First-principles data

With PBEsol, we obtain for InI in Cmcm (at 1 GPa) a lowest optical phonon frequency at Γ (imaginary shown as negative) of 23.37 cm⁻¹, an average linear CTE at 300 K of 30.23 ×10⁻⁶ K⁻¹, a mode-averaged Grüneisen parameter at T = 300 K of 1.970, a constant-pressure heat capacity (Cp) at 300 K of 52.12 J/(mol K) and an entropy at 298.15 K of 112.90 J/(mol K). Measurements on InI (Cmcm) at ambient pressure find a linear thermal expansion coefficient of 36 10⁻⁶/K (along b, 298 to 498 K, X-ray diffraction), a heat capacity of 12.394 cal/(mol K) (298 K) and a standard entropy of 130 J/(mol K) (298 K).
With a learned potential, quasi-harmonic to first order, at constant pressure, on a structure that the potential relaxed and DFT didn't, we obtain for InYLi₂ in Fm3̄m a MLIP-predicted specific heat at constant pressure at 300 K of 90.4 J/(mol K).
With a learned potential, harmonic, on a structure that the potential relaxed and DFT didn't, we obtain for Na3VO4 in Pnma a ZPE (MLIP) of 60.8 meV atom⁻¹ and a vibrational entropy at 298 K from a machine-learning potential of 188.0 J/(mol K). Experiment gives Na3VO4 (cubic) a standard entropy of 190 J/(mol K) (298 K).
With a learned potential, harmonic, at constant volume, on a structure that the potential relaxed and DFT didn't, we obtain for NaCa2N in R-3m a harmonic phonon heat capacity at 298 K calculated with a machine-learned potential of 90.0 J/(mol K).
Calculations on BeNiLu₂B₈ in Amm2 with PBEsol, quasi-harmonic to first order, at constant pressure, with the electrons' part, if any yield an isobaric heat capacity Cp at 300 K (PBEsol) of 199 J/(mol K).
Calculations on Heusler AlPd₂Sc in Fm3̄m with PBEsol, quasi-harmonic to first order, at constant pressure yield an isobaric heat capacity Cp at 300 K (PBEsol) of 98.0 J/(mol K).
Calculations on Co₂Ge₃Se₃ in R3̄ (element: Ge) with r2SCAN+rVV10, harmonic, at constant volume yield a harmonic heat capacity CV at 298 K (r2SCAN) of 183.2 J/(mol K).
Calculations on RbAsCl₆ in R3̄ with PET-MAD, harmonic (on a structure that the potential relaxed and DFT didn't) yield a MLIP ratio of the top to the bottom of the first phonon gap (1 if gapless) of 1.44, a ZPE (MLIP) of 31.1 meV atom⁻¹, a vibrational entropy at 298 K from a machine-learning potential of 301.6 J/(mol K) and a harmonic phonon heat capacity at 298 K calculated with a machine-learned potential of 185.6 J/(mol K).
Calculations on LiH in Fm3̄m with PET-OMAD-S (machine-learned potential) (remark: doubtful) yield an average linear CTE at 300 K of 10.48 ×10⁻⁶ K⁻¹, a mode-averaged Grüneisen parameter at T = 300 K of 0.421, a constant-pressure heat capacity (Cp) at 300 K of 27.56 J/(mol K) and an entropy at 298.15 K of 18.658 J/(mol K). In experiments on it, the linear thermal expansion coefficient is 36.1 10⁻⁶/K (NaCl type, 293 K, true coefficient, dilatometry), the heat capacity is 27.9 J/(mol K) (298.15 K) and the standard entropy is 20 J/(mol K) (cubic).
Calculations on PdFr₂Br₄ in P4/mmm with r2SCAN+rVV10, harmonic yield a ratio of the frequencies just above and just below the lowest phonon gap in r2SCAN (1 for a gapless spectrum) of 1.41, a zero-point energy (r2SCAN) of 17.1 meV atom⁻¹ and a harmonic vibrational entropy at 298 K from r2SCAN of 362.6 J/(mol K).
With PBEsol, we obtain for NiAs-type BiNi a lowest optical phonon frequency at Γ (imaginary shown as negative) of 96.64 cm⁻¹, an average linear CTE at 300 K of 13.55 ×10⁻⁶ K⁻¹, a mode-averaged Grüneisen parameter at T = 300 K of 1.984, a constant-pressure heat capacity (Cp) at 300 K of 50.40 J/(mol K) and an entropy at 298.15 K of 82.84 J/(mol K). Experimentally, it has a standard entropy of 88.3 J/(mol K) (hexagonal, 298 K).
With PET-OMAD-S (machine-learned potential), we obtain for epsilon-ZrH₂ in I4/mmm (at a pressure of 15 GPa) a lowest optical phonon frequency at Γ (imaginary shown as negative) of 1180 cm⁻¹, an average linear CTE at 300 K of 4.775 ×10⁻⁶ K⁻¹, a mode-averaged Grüneisen parameter at T = 300 K of 1.402, a constant-pressure heat capacity (Cp) at 300 K of 27.594 J/(mol K) and an entropy at 298.15 K of 31.17 J/(mol K). Measurements on ZrH2 (I4/mmm) at ambient pressure find a linear thermal expansion coefficient of 9.3 10⁻⁶/K (polycrystal, 297 to 573 K, X-ray diffraction), a heat capacity of 31 J/(mol K) (single crystal, 298 K) and a standard entropy of 35 J/(mol K) (single crystal, 298 K).